Au4InBiSb2 (space group I4/mmm) by r2SCAN => shear modulus 20.8 GPa, E-modulus 57.7 GPa, ν 0.39, volumetric mass density 11.9 g/cc, bulk modulus B 84.4 GPa, universal anisotropy factor A$_{U}$ 8.3
CaCu$_{2}$F$_{6}$ (space group I4/mmm) by r2SCAN => shear modulus 19.2 GPa, E-modulus 53.9 GPa, ν 0.40, volumetric mass density 4.24 g/cc, bulk modulus B 90.4 GPa, universal anisotropy factor A$_{U}$ 9.8
millerite (NiS) (space group R3m) by r2SCAN => shear modulus 64.3 GPa, E-modulus 151 GPa, ν 0.18, volumetric mass density 5.43 g/cc, bulk modulus B 77.6 GPa, universal anisotropy factor A$_{U}$ 0.35 [experiment: density = 5.5 g/cm³ (rhombohedral), bulk modulus = 111 GPa (single crystal, single-crystal X-ray diffraction to 34.7 GPa)]
Sc$_{5}$AsTe$_{5}$ (space group C2/m) by r2SCAN => shear modulus 39 GPa, E-modulus 95 GPa
CdGa2SnAs4 (space group I-42m) by r2SCAN => shear modulus 34 GPa, E-modulus 87 GPa
AgPdAuO$_{4}$ (space group Pmc2$_{1}$) by r2SCAN => shear modulus 26 GPa, E-modulus 65 GPa
Ag$_{10}$Si$_{4}$O$_{13}$ (space group P$\bar{1}$) by r2SCAN => shear modulus 15.8 GPa, E-modulus 44.1 GPa, ν 0.40, volumetric mass density 6.32 g/cc, bulk modulus B 69.6 GPa, universal anisotropy factor A$_{U}$ 2.1
AgAu6Zn2Al (space group P4mm) by r2SCAN+rVV10 => shear modulus 17 GPa, E-modulus 49 GPa
Co2Ir (space group Immm) by r2SCAN => shear modulus 106 GPa, E-modulus 276 GPa, ν 0.30, volumetric mass density 13.9 g/cc, bulk modulus B 226 GPa, universal anisotropy factor A$_{U}$ 1.1
T′-Sm2CuO4 (space group I4/mmm) by r2SCAN => shear modulus 70.4 GPa, E-modulus 184 GPa, ν 0.30, volumetric mass density 7.77 g/cc, bulk modulus B 154 GPa, universal anisotropy factor A$_{U}$ 1.5
Na$_{4}$GeO$_{4}$ (space group P$\bar{1}$) by r2SCAN => shear modulus 31.8 GPa, E-modulus 81.1 GPa, ν 0.28, volumetric mass density 3.14 g/cc, bulk modulus B 59.9 GPa, universal anisotropy factor A$_{U}$ 0.29
ScVN$_{2}$ (space group P6$_{3}$/mmc) by r2SCAN => shear modulus 197 GPa, E-modulus 477 GPa, ν 0.21, volumetric mass density 5.31 g/cc, bulk modulus B 272 GPa, universal anisotropy factor A$_{U}$ 0.06